DFT results

* cubic ZrRhAs (space group F4̄3m): DFT-r2SCAN formation energy -1.16 eV/atom
* interface between Ti and AlGaSb₂(001): DFT-r2SCAN interface energy -0.0281 J/m²
* rhombohedral Ca₂FeAgO₆ (space group R3̄): MS-PBEl density of states within about 0.2 eV of the Fermi level 0.322 states/eV per atom, spin polarisation near the Fermi level -5.18 %, largest spin moment on one atom 2.583 μB
* tetragonal Tb₂MgGe₂ (space group P4/mbm): DFT-r2SCAN shear modulus 61.4 GPa, Young's modulus 146 GPa, Poisson ratio 0.19, density 7.21 g/cm³, hydrostatic bulk modulus 78.7 GPa, universal anisotropy index 0.42
* In2Ge2O7 (space group Fd-3m), Si substituting for Ge, 1 in 8: DFT-HSE06 calculated widest gap near the Fermi level 3.115 eV, calculated gap between filled and empty levels 3.115 eV; vs measured: undoped In2Ge2O7 (C2/m): band gap = 4.43 eV
* R-Nb₂O₅, under uniaxial strain of -2% in the [010] direction: DFT-PBEsol lowest optical phonon at the zone centre (negative if imaginary) 116.3 cm⁻¹, mean electronic relative permittivity 5.210, long-wavelength refractive index (mean over directions) 2.283; vs measured: unstrained Nb2O5 (B, C2/c): refractive index = 2.64 (at 632.8 nm)
* tetragonal AgCuF₃ (space group P4/mbm): DFT-r2SCAN nearest neighbours (Cu–F) 2.00 Å, nearest neighbours (Ag–F) 2.50 Å
* Cs3Pm2BiS6 (space group C2/m): r2SCAN+rVV10 field gradient Vzz (Bi) -4.83 ×10²¹ V/m², field gradient's asymmetry (Bi) 0.01, quadrupole coupling size (Bi) 49.3 MHz, highest NQR line (Bi) 8.21 MHz
* calciotantite (CaTa₄O₁₁), calcium 2p3/2 core state: DFT-HSE06 binding energy from the valence band top 343.15 eV
* rhombohedral CdInSbTe (space group R3m), valence-band holes: r2SCAN + spin-orbit coupling (remark: The undoped crystal's own electrons and holes change the coefficient by 10 μV/K or more up to 10¹⁸ per cm³ at 600 K and up to 10¹⁹ at 900 K, and the second set's often at heavier doping and lower temperature too. Those values, of which some even have their sign reversed, hang on the gap, and on giving electrons and holes the same relaxation time. r2SCAN usually makes a gap too narrow. HSE06 gives these bands a gap of 0.55 eV) highest power factor over relaxation time (300 K) 4.2 ×10¹⁰ W/(m K² s), highest power factor over relaxation time (600 K) 13 ×10¹⁰ W/(m K² s), highest power factor over relaxation time (900 K) 25 ×10¹⁰ W/(m K² s)
* anatase (TiO₂), complex of Al incorporated on the Ti sublattice and Mg incorporated on the Ti sublattice: DFT-r2SCAN (remark: the host may rearrange around Al_Ti–Mg_Ti(0)) metastable transition level above valence band (0/-1) 0.92 eV
* rhombohedral Ca₂N (space group R3̄m): r2SCAN+D3 bulk modulus 38 GPa; vs measured: bulk modulus = 45 GPa (synchrotron powder XRD in a diamond-anvil cell at room temperature)